Calculated properties

formula & symmetry & case & theory & remark & result & experiment \\
\hline
pseudobrookite Sc$_{2}$TiO$_{5}$ & - & T/K = 300 & r2SCAN & - & phonon thermal conductivity along the a axis 9.3 W/m-K; lattice thermal conductivity along [010] 8.1 W/m-K; lattice part of the thermal conductivity along c 9.6 W/m-K & - \\
InGa5Se5S & Cm & at 3 GPa & HSE06+D3(BJ) & - & computed direct band gap 1.837 eV & - \\
Mg$_{3}$WO$_{6}$ & R-3 & manganese substitutional on magnesium (Mn$_{\mathrm{Mg}}$) & r²SCAN with HSE06 band edges & further charges may be stable & unpaired electron number in the q = +2 state 3; unpaired electron number in the q = +1 state 4; unpaired electron number in the q = 0 state 5 & - \\
C$_{2}$H$_{5}$N$_{4}$O$_{3}$PZn & C2/c & - & r²SCAN+rVV10 & - & elastic constant C$_{11}$ 23.9 GPa; elastic constant C$_{12}$ 13.3 GPa; elastic constant C$_{13}$ 14.9 GPa; elastic constant C$_{22}$ 106 GPa; elastic constant C$_{23}$ 15.9 GPa; elastic constant C$_{33}$ 39.6 GPa & - \\
Ca$_{2}$VO$_{3}$(AsO$_{4}$) & Cm & - & r2SCAN & - & Ca-site V$_{zz}$ 2.40 ×10²¹ V/m²; EFG asymmetry (Ca) 0.69; size of the Ca NMR quadrupolar coupling C$_{Q}$ 2.36 MHz; highest NQR transition frequency for Ca 0.481 MHz; V-site V$_{zz}$ 4.69 ×10²¹ V/m²; EFG asymmetry (V) 0.31 & - \\
strontium thioindate (SrIn$_{2}$S$_{4}$) & Fddd & indium on the sulfur site (In$_{\mathrm{S}}$), 32h site at (0.02, -0.0, 0.66) & DD-RSH-CAM & further charges may be stable & charge-state transition level (1-/3-) referenced to the VBM 3.67 eV; charge-state transition level (1-/3-) under the CBM 0.16 eV & - \\
DyAgTe$_{2}$ & P-42$_{1}$m & electron carriers & r²SCAN + SOC & The undoped crystal's own electrons and holes change the coefficient by 10 μV/K or more up to 10¹⁸ per cm³ at 900 K, and the second set's often at heavier doping and lower temperature too. Those values hang on the gap, and on giving electrons and holes the same relaxation time. r2SCAN usually makes a gap too narrow. In the DFT code and without spin-orbit coupling, HSE06 gives these bands a gap of 1.42 eV & S at carrier concentration 1e+18 cm⁻³ and T = 900 K -629 uV/K; S at carrier concentration 1e+19 cm⁻³ and T = 900 K -473 uV/K; S at carrier concentration 1e+20 cm⁻³ and T = 900 K -284 uV/K; S at carrier concentration 1e+21 cm⁻³ and T = 900 K -130 uV/K & - \\
FrMgP & P4/nmm & - & r²SCAN+rVV10 & - & Fr-site V$_{zz}$ 6.53 ×10²¹ V/m²; EFG asymmetry (Fr) 0.00; Mg-site V$_{zz}$ 0.82 ×10²¹ V/m²; EFG asymmetry (Mg) 0.00; size of the Mg NMR quadrupolar coupling C$_{Q}$ 3.94 MHz; highest NQR transition frequency for Mg 1.18 MHz & - \\
Ba2BiNbO6 & C2/m & - & r2SCAN & - & E_above_hull 22 meV/atom; cohesive energy E$_{c}$ 5.68 eV per atom; ρ 7.08 g cm⁻³; formation energy per atom including spin-orbit coupling -2.644 eV per atom & - \\
Pd3SnP16F48 & R3m & - & r²SCAN+rVV10 & the magnetic order is undecided & largest site-resolved magnetic moment 0.51 Bohr magnetons; magnetisation μ$_{0M}$ 0.02 T & - \\
RhSb & P2$_{1}$3 & - & HSE06 & - & volume 18.2 A^3/atom & RhSb (Pnma): volume 18.26 Å³/atom (diffraction) \\
Zr$_{6}$RuBi$_{2}$ & P-62m & - & r2SCAN & - & density of states at the Fermi level with spin-orbit coupling 0.90 per eV per atom & - \\